compound; space group; method; remark; calculated bandgap energy [eV]; experiment
Ba2SrPd4Sb3; P-4m2; r2SCAN+rVV10; -; 0.00; -
HgInSI; P3m1; HSE; -; 1.53; -
AgCu₂VSe₄ (silver copper vanadium selenide); P4̄2m; HSE; -; 1.65; -
Ba₂Sr₂AsBiO; Imm2; HISS; -; 1.48; -
CsKS₂ (cesium potassium sulfide); Imm2; DFT-LDA; -; 1.55; -
C9H10AsNO4; P-1; HSE; -; 3.97; -
C₁₆H₃₂Co₃N₆O₁₆S₂; P1̄; HSE; -; 3.93; -
KTl₂OsCl₈ (potassium thallium osmium chloride); P2/m; HSE; -; 0.70; -
FeRh₂In intermetallic; P4/mmm; DFT-LDA; -; 0.00; -
Li₄GaRuO₆ (lithium gallium ruthenium oxide); C2; HSE; -; 2.80; -
InGaAsBi; I2₁2₁2₁; HSE; -; 0.00; -
Cu₃NbO₄ (copper niobium oxide); I4̄2m; HSE; -; 1.38; -
La2Co3; Immm; r²SCAN; -; 0.00; -
Co₃Pd₅ intermetallic; Cmmm; r²SCAN; -; 0.00; -
NaScTi₁₅O₃₂ (sodium scandium titanium oxide); Pm; B3LYP; -; 4.57; -
CsDyZnS₃ (cesium dysprosium zinc sulfide); Cmcm; HSE; 4f levels left out; 3.59; band gap 3.84 eV